Computed values

Task: estimate the r²SCAN-L result for β-beryllium oxide (uniaxial strain ε = -2% along [100]).
Answer: volume 7.1 Å³ per atom
Experimentally, unstrained BeO (P42/mnm) has a volume of 6.97 Å³/atom (diffraction).